First-principles data

r²SCAN predicts that a configurationally random alloy of AlAs0.969N0.031 (F-43m) has a volume of 22.4 Å³ per atom. PET-MAD-S 1.6 (machine-learned potential) predicts that SnPb4Se2Te3 (R3m) has a volume of 32.4 Å³ per atom. r²SCAN+rVV10 predicts that Cu3AsP (P-3m1) has a volume of 14.9 Å³ per atom. rev-vdW-DF2 predicts that Y3C4I2 (P2/c) has a volume of 21.1 Å³ per atom. r²SCAN gives La3YV4O16 (C222) a volume of 14.7 Å³ per atom. r²SCAN+U predicts that CoVO4 (C2/m) has a volume of 10.6 Å³ per atom. vdW-DF2 predicts that hexagonal tantalum disilicide has a volume of 15.5 Å³ per atom. In the lab, it shows a volume of 14.47 Å³/atom (diffraction). r²SCAN+D3(BJ) predicts that C3H2F6O4S2 (P21) has a volume of 12.4 Å³ per atom. When it is measured, the volume is 13.13 Å³/atom (294 K, diffraction). r²SCAN gives RaCu2S2 (I4/mmm) a volume of 20.0 Å³ per atom. r²SCAN gives Mg6Pt (Cmcm) a volume of 20.4 Å³ per atom. GGA-PBEsol predicts that Cd3Be2S4Se (R3m) has a volume of 20.8 Å³ per atom. r²SCAN predicts that CsLa2Ir2Si7 (Cmcm) has a volume of 21.0 Å³ per atom. r²SCAN+rVV10 gives C5H9BrI5N5O (P-1) a volume of 16.7 Å³ per atom. In experiments on it, the volume is 17.28 Å³/atom (293 K, diffraction). r²SCAN predicts that RuIrP (F-43m) has a volume of 14.1 Å³ per atom. r²SCAN+rVV10 predicts that MoAuGeP3 (R3m) has a volume of 18.7 Å³ per atom. GGA-PBEsol gives HfVNi2Ge2 (Pmm2) (2 + 2 superlattice) a volume of 13.9 Å³ per atom. r²SCAN+rVV10 predicts that ErSI (Pmmn) has a volume of 33.0 Å³ per atom. r²SCAN gives V3MoMn4 (Pmmm) a volume of 13.7 Å³ per atom. r²SCAN+rVV10 gives Na2Pb2O3 (C2/m) a volume of 17.5 Å³ per atom. BLYP predicts that Er3Al5O12 garnet has a volume of 11.2 Å³ per atom. When it is measured, the volume is 10.72 Å³/atom (102 K, diffraction). r²SCAN predicts that Sr2In (I4/mmm) has a volume of 41.0 Å³ per atom. r²SCAN predicts that V5Cu4Si4 (I4/m) has a volume of 12.6 Å³ per atom. MS-PBEl predicts that Zr3CuAu2Ga3Sn3 (P-1) has a volume of 18.6 Å³ per atom. r²SCAN+rVV10 predicts that CaAgSn2Se4 (P2/m) has a volume of 24.8 Å³ per atom. r²SCAN+D3(BJ)-ATM gives monoclinic copper germanium sulfide (under biaxial strain of -0.75% in the (001) plane) a volume of 17.9 Å³ per atom. GGA-PBEsol gives Au2Ga (Pnma) a volume of 16.8 Å³ per atom. Measurements on Au2Ga (Cmc21) find a volume of 16.81 Å³/atom (diffraction). GGA-PBEsol gives NaAsSe2 (R-3m) a volume of 22.6 Å³ per atom. In the lab, NaAsSe2 (Pc) shows a volume of 25.47 Å³/atom (100 K, diffraction). r²SCAN+rVV10 predicts that PuBr2Cl4 (C2/m) has a volume of 30.6 Å³ per atom. r²SCAN gives La4Ni3PtZn2 (Cm) a volume of 21.0 Å³ per atom. r²SCAN gives Mg2Al (Cmcm) a volume of 20.0 Å³ per atom. r²SCAN gives VS (P63/mmc) a volume of 15.7 Å³ per atom. In experiments on it, the volume is 14.21 Å³/atom (diffraction). PET-OMat-S+D3(BJ) (machine-learned potential) predicts that Sb4O2S2TeSe (Cm) (uniaxial strain ∥ [010]: +1%) has a volume of 23.1 Å³ per atom.